Calculated properties

Crystal; Space group; System; Method; Remark; Result; experiment
tin(II) carbonate; Pnma; -; HSE06; -; calculated bandgap energy 4.79 eV; -
diamond cubic silicon; -; (Zn_Si + Feᵢ) complex; HSE06; at or just beyond a band edge in HSE06; "donor level (+/0) above E_v 0.00 eV; donor level (+/0) below E_c 1.14 eV"; -
CaMg₂Rh; Pnma; -; r2SCAN; -; "occupation n_4d per Rh atom 9.1; centre of gravity of the occupied Rh 4d states with respect to the Fermi energy -2.00 eV"; -
Mg₂InGe; P2₁/m; -; r2SCAN; -; "average Bader charge of Mg 1.52 e; average Bader charge of In -0.83 e; average Bader charge of Ge -2.20 e"; -
defect chalcopyrite manganese thiogallate; -; +1.5% biaxial strain in the (001) plane; PBEsol; -; calculated bandgap energy 0.97 eV; unstrained MnGa2S4 (I-4): band gap 3.47 eV (single crystal, in the basal plane, spectroscopic ellipsometry)
Mo₂IrPt₅; Amm2; +2% biaxial strain in the (001) plane, other dimensions held; PBEsol; -; "average DOS within approximately ±0.2 eV of the Fermi level 0.830 states/eV per atom; elastic strain energy 24.01 meV/atom; average in-plane normal stress (+ tensile, − compressive) 12.43 GPa"; -
BaAl₄O₇; Pmn2₁; (010) surface, terminated by 2 O over BaAl₂, from the bulk band edges; r2SCAN; -; surface ionization energy 7.33 eV; -
Zr7In3N2; Cmmm; -; r2SCAN; -; "occupation n_2p per N atom 4.0; centre of gravity of the occupied N 2p states with respect to the Fermi energy -5.17 eV"; -
Zr₄InGeN₂; P6̄m2; -; PBEsol; -; "average DOS within approximately ±0.2 eV of the Fermi level 0.424 states/eV per atom; modulus of rigidity (Hill average) 81.67 GPa; polycrystalline Young's modulus (Hill) 208.4 GPa; elastic tensor component C11 245.8 GPa; elastic tensor component C12 87.34 GPa; elastic tensor component C13 122.1 GPa"; -
Mg₅Y; R32; neutral V_Y, 24-atom cell, Mg-rich; HSE06; doubtful: it includes the strain energy of another functional's geometry; formation enthalpy 0.83 eV; -
Y₂MgTe₄; C2/m; -; r2SCAN+rVV10 shifted to the HSE06 gap; -; "long-wavelength refractive index 2.83; ion-clamped dielectric constant 8.02; real refractive index (589 nm) 3.32; static electronic birefringence 0.104; Δn at 589 nm 0.239; direct absorption edge (α = 1 μm⁻¹) 2.50 eV"; -
TlAgF₅; Immm; -; r2SCAN; -; E_form -1.61 eV per atom; -
La₆Bi₅Se; C2/m; -; r2SCAN+rVV10; -; compression modulus 56 GPa; -
MnAuSn; F-43m; -; r2SCAN; -; "reflectance at 450 nm 46 %; reflectance at 550 nm 39 %; reflectance at 633 nm 35 %; reflectance at 650 nm 34 %"; -
Ac₂HfO₂N₂; I4/mmm; -; r2SCAN shifted to the HSE06 gap; -; "refractive index for 589 nm light polarised normal to the c axis 2.66; n (E ∥ c, λ = 589 nm) 2.41"; -
hafnium selenite; P2₁/c; -; r2SCAN; -; "rigidity modulus 23.2 GPa; Young's modulus 58.8 GPa; Poisson's ratio ν 0.26; density 5.08 g/cm^3; modulus of hydrostatic compression 31.5 GPa; elastic anisotropy (universal index) 5.6"; -
CaTa₂O(P₄O₁₃)(P₂O₇); C2/m; V_O, site 4i at 0.28 0 0.46, in the growth that favours it most; r2SCAN with HSE06 band edges; further charges may be stable; "formation energy at the VBM for charge state +2 -4.74 eV; formation energy at the VBM for charge state +1 -1.16 eV"; -
La₂Ni₅Ga₄; Fmmm; -; r2SCAN; -; net spin moment 0.05 μB/atom; -
TiNb₂Zn; P4mm; -; r2SCAN; -; ρ × λ (worst axis) 23.0 ×10⁻¹⁶ Ω m²; -
BaMo(PO₄)₂; P1̄; -; r2SCAN+U; -; "ratio of bulk to shear moduli (K/G) 1.78; longitudinal sound velocity 5.31 km/s; shear sound velocity 3.01 km/s; Debye-averaged speed of sound 3.35 km/s; T_Debye 411 K; κ_ph,min 1.1 W/m·K"; -
Ti₂Ni₂Ir₂ZnAl; P4̄m2; -; r2SCAN; -; "unscreened Drude plasma frequency ħω_p 3.88 eV; smallest principal Drude plasma energy ħω_p 1.74 eV; ħω of the lowest plasmon 16.61 eV; solar absorptance α_s (opaque) 44 %; T_vis of a 10 nm film 19 %; width of the hyperbolic frequency range 0.03 eV"; -
olivine-type magnesium thioaluminate; -; Be_Al, site 4c at 0.41 0.25 0.91; r2SCAN with HSE06 band edges; -; emission FWHM at room temperature for electron capture in charge state 0 0.50 eV; -
Sc₆IrO₁₂; R3̄; -; HSE06; -; "calculated largest energy gap near the Fermi level 2.784 eV; calculated energy separation between the highest filled and lowest empty states 2.065 eV"; -
wolframite-type scandium tantalate; -; -; r2SCAN; -; "electron density-of-states effective mass 6.6 m_0; effective density of states in the conduction band at room temperature 4.2e+20 cm^-3; energy separation between the two lowest conduction bands 0.00 eV; effective hole mass 3.5 m_0; density of states effective mass of holes 6.2 m_0; N_v at room temperature 3.9e+20 cm^-3"; -
Sc2NiPd; P4/mmm; -; r2SCAN; -; "partial DOS of Sc 3d states at E_F per eV and Sc atom 0.60; partial DOS of Ni 3d states at E_F per eV and Ni atom 0.45; partial DOS of Pd 4d states at E_F per eV and Pd atom 0.17"; -
Hf₆CuBi₂; P6̄2m; -; r2SCAN; -; "unscreened Drude plasma frequency ħω_p 2.96 eV; smallest principal Drude plasma energy ħω_p 1.67 eV; ħω of the lowest plasmon 17.55 eV; solar absorptance α_s (opaque) 48 %; T_vis of a 10 nm film 25 %; width of the hyperbolic frequency range 0.00 eV"; -
Pd4Pt3Cu2; C2/m; -; r2SCAN; -; "mean Bader atomic volume of palladium 14.4 Å^3; mean Bader atomic volume of platinum 16.6 Å^3; mean Bader atomic volume of copper 11.1 Å^3"; -
Zr₃InCN; P3̄m1; -; r2SCAN; -; "mean Bader atomic volume of zirconium 13.7 Å^3; mean Bader atomic volume of indium 28.4 Å^3; mean Bader atomic volume of carbon 14.5 Å^3; mean Bader atomic volume of nitrogen 12.9 Å^3"; -
Tl₂PuTa₃O₁₂; R3̄m; -; HSE06; -; calculated bandgap energy 2.42 eV; -
Mg₂RuSi₂; C2/m; -; r2SCAN; -; "r2SCAN logarithmically averaged phonon energy ħω_log 22.2 meV; London magnetic penetration depth of the defect-free crystal from r2SCAN 63 nm; r2SCAN superconducting coherence length in the clean limit 2208 nm; r2SCAN product λ⟨ω²⟩ of EPC constant and mean square phonon frequency 282 meV²"; -
Ta5Ru6Zn; Cmmm; -; r2SCAN; -; "unscreened Drude plasma frequency ħω_p 3.73 eV; smallest principal Drude plasma energy ħω_p 3.29 eV; ħω of the lowest plasmon 17.06 eV; solar absorptance α_s (opaque) 45 %; T_vis of a 10 nm film 17 %; width of the hyperbolic frequency range 0.00 eV"; -
Y4Fe3Al16; P4/mmm; -; r2SCAN; -; "rigidity modulus 67.6 GPa; Young's modulus 162 GPa; Poisson's ratio ν 0.20; density 3.87 g/cm^3; modulus of hydrostatic compression 88.4 GPa; elastic anisotropy (universal index) 0.07"; -